Task: estimate the evGW0@r2SCAN result for Zn2AlGa3O8 (space group R-3m).
Answer: theoretical smallest valence-to-conduction band gap at the same k-point 5.589 eV

Measurements on unstrained HfO2 (monoclinic, P21/c) find a smallest direct gap of 5.61 eV (powder, 300 K, diffuse reflectance).
Q: What does HSE give for monoclinic HfO2 (space group P21/c) (+2.25% shear strain between [001] and [010])?
A: The theoretical smallest valence-to-conduction band gap at the same k-point is 5.705 eV.

Task: estimate the HSE result for Cd2SnS2Te (space group P-3m1) (fixed Pb2SnS2Te cell).
Answer: theoretical smallest valence-to-conduction band gap at the same k-point 0.698 eV

Q: What does HSE give for As4SiS8 (space group F-43m) (external pressure of 1 GPa)?
A: The theoretical smallest valence-to-conduction band gap at the same k-point is 2.371 eV.

Q: What does r2SCAN0 give for Y6WS12 (space group R-3)?
A: The theoretical smallest valence-to-conduction band gap at the same k-point is 2.261 eV.

Task: estimate the TASK result for a two-dimensional structure of InSiTe3 (in-plane strain: +1.5%, biaxial).
Answer: theoretical smallest valence-to-conduction band gap at the same k-point 1.539 eV

Task: estimate the v2-sregTM result for dry ice (CO2) (external pressure of 1 GPa).
Answer: theoretical smallest valence-to-conduction band gap at the same k-point 6.924 eV

Q: What does r2SCANh give for Sr2Sn (space group Fm-3m) (external pressure of 2 GPa)?
A: The theoretical smallest valence-to-conduction band gap at the same k-point is 1.008 eV.

Task: estimate the MGGAC result for InGaAl2N4 (space group C2/m) (external pressure of 8 GPa).
Answer: theoretical smallest valence-to-conduction band gap at the same k-point 3.719 eV

Task: estimate the evGW0@r2SCAN result for BaLa2O4 (space group Cmcm).
Answer: theoretical smallest valence-to-conduction band gap at the same k-point 4.193 eV

Task: estimate the HSE06+D3 result for Ga7AlSe5S3 (space group P3m1) (under biaxial strain of +2.25% in the (0001) plane).
Answer: theoretical smallest valence-to-conduction band gap at the same k-point 1.715 eV, energy difference ΔE with respect to the unstrained lattice 9.377 meV atom⁻¹ and average in-plane stress (tensile positive) 2.614 GPa

Task: estimate the r²SCAN result for CdZnIn4O8 (space group R3m).
Answer: theoretical smallest valence-to-conduction band gap at the same k-point 0.975 eV